First-principles data

compound; space group; system; method; remark; result; experiment
Pm-3m YAg(110) on F-43m TiPtGe(110); -; -; r2SCAN+rVV10; -; "shortest nearest-neighbour distance across the interface 2.74 Å; interface dipole -0.852 eV"; -
Ba5La3Sb6; P1; -; r2SCAN+rVV10; the magnetic order is undecided; magnetic moment 0.0 μB per atom; -
tetragonal ordered Sr0.5Ca0.5Pd; #123; -; r²SCAN; -; "abs(CQ) for Ca 0.611 MHz; highest Ca NQR frequency 0.131 MHz; Vzz at the Pd nucleus 1.79 ×10²¹ V/m²; EFG asymmetry (Pd) 0.75; abs(CQ) for Pd 28.5 MHz; highest Pd NQR frequency 7.86 MHz"; -
tetragonal TiNbN; #129; -; r2SCAN+SOC; -; density of electronic states g(E) within roughly 0.2 eV on either side of the Fermi level 0.348 states/eV per atom; -
orthorhombic SnGa2Sr3Si; #44; sheared by +2.25% between the [001] and [100] axes; GGA-PBEsol; without LO-TO splitting; highest phonon wavenumber at q = 0 (without LO–TO splitting) 275 1/cm; -
La2Ni4InAs3; P-4m2; -; r²SCAN; -; product of resistivity and electron mean free path along the least favourable axis 24.4 ×10⁻¹⁶ Ω m²; -
orthorhombic SnGa3Y4; #25; -; r²SCAN; -; "logarithmic derivative of the magnetic moment with respect to volume 0.05; bulk modulus −V(∂P/∂V) 71.8 GPa"; -
EuIr2Ga8; Pbam; -; r²SCAN; -; "gallium 4s occupation number per atom 1.0; occupied Ga 4s band center relative to the Fermi level -6.94 eV; gallium 4p occupation number per atom 2.0; occupied Ga 4p band center relative to the Fermi level -4.14 eV"; -
monoclinic Np2LiRb3S6; #12; 237Np Mössbauer spectrum; r2SCAN+rVV10; -; isomer shift at Np nuclei (NpAl2 standard) -4 mm/s; -
monoclinic Sn2Tl2S5; #15; -; r2SCAN+rVV10; -; "sulfur 3p occupation number per atom 4.6; S 3p-band center vs. VBM (occupied states) -2.20 eV"; -
orthorhombic AuAg14Pd; #38; -; r²SCAN; -; "Pd 4d partial density of states at the Fermi level per eV per Pd atom 0.28; Ag 4d partial density of states at the Fermi level per eV per Ag atom 0.044; Au 5d partial density of states at the Fermi level per eV per Au atom 0.086"; -
Cd6Te5Se; Cm; +2.25% biaxial strain in the (010) plane, other dimensions held; HSE; -; lowest optical phonon frequency at Γ (imaginary shown as negative) 30.68 1/cm; -
monoclinic Ta4Cr2PdSe12; #12; -; r2SCAN+rVV10; -; "Vzz at the Cr nucleus -0.94 ×10²¹ V/m²; EFG asymmetry (Cr) 0.09; abs(CQ) for Cr 3.41 MHz; highest Cr NQR frequency 1.71 MHz"; -
orthorhombic GaV2Ge2; #64; -; r²SCAN; -; magnetic moment 0.0 μB per atom; -
hexagonal SnKAs; #186; lattice fixed to that of KSnSb; HSE06@PBE; -; calculated band gap Eg 0.4 eV; unstrained SnKAs (P63mc): optical gap = 0.65 eV (from a Tauc plot for an indirect gap, at an unstated temperature, by diffuse reflectance)
rhombohedral Al2CuAgAu4; #166; -; r²SCAN; -; density of electronic states g(E) within roughly 0.2 eV on either side of the Fermi level 0.247 states/eV per atom; -
triclinic SnAuF6; #2; (010) surface plane, F termination above F and F; r2SCAN+rVV10; -; on-site magnetic moment μ of the outermost Au atoms 0.61 μB; -
hexagonal AlVNb2B8; #191; -; r²SCAN; -; product of resistivity and electron mean free path along the least favourable axis 13.4 ×10⁻¹⁶ Ω m²; -
hexagonal Pt3CaB; #187; neutral hydrogen interstitial defect, relative to the pure elements, supercell of 30 atoms; MACE-MPA-0 (machine-learned potential); -; defect formation enthalpy ΔHf 0.2 eV; -
L21 AlZrNi2; -; -; r²SCAN; -; energy below which phonons contribute half of the electrical resistivity at 77 K 7.4 meV; -
Al2O3; -; hydrogen hopping between interstitial positions, θ-phase, charge state -1; RPA+ on r2SCAN's orbitals; this method missed its lab check; migration barrier along [0 1 0] 1.35 eV; -
Cr2N; P-31m; neutral N vacancy, site 2d at 1/3 2/3 0.5, N-rich; r²SCAN; -; "ΔEf without atomic relaxation 1.78 eV; net magnetic moment change Δμ 1.3 μB"; -
In (101) [I4/mmm] grown on LaOCl (001) [P4/nmm]; -; -; r2SCAN+rVV10; -; "shortest nearest-neighbour distance across the interface 3.24 Å; interface dipole 0.0522 eV"; -
Pb3Ga10GeO20; C2/m; -; r²SCAN; -; "electron density-of-states effective mass 0.80 m₀; conduction-band effective DOS at room temperature 1.8e+19 per cm³; E_CB2 − E_CB1 0.65 eV; valence-band hole effective mass 4.5 m₀; hole density-of-states effective mass 8.2 m₀; NV (300 K) 5.9e+20 per cm³"; -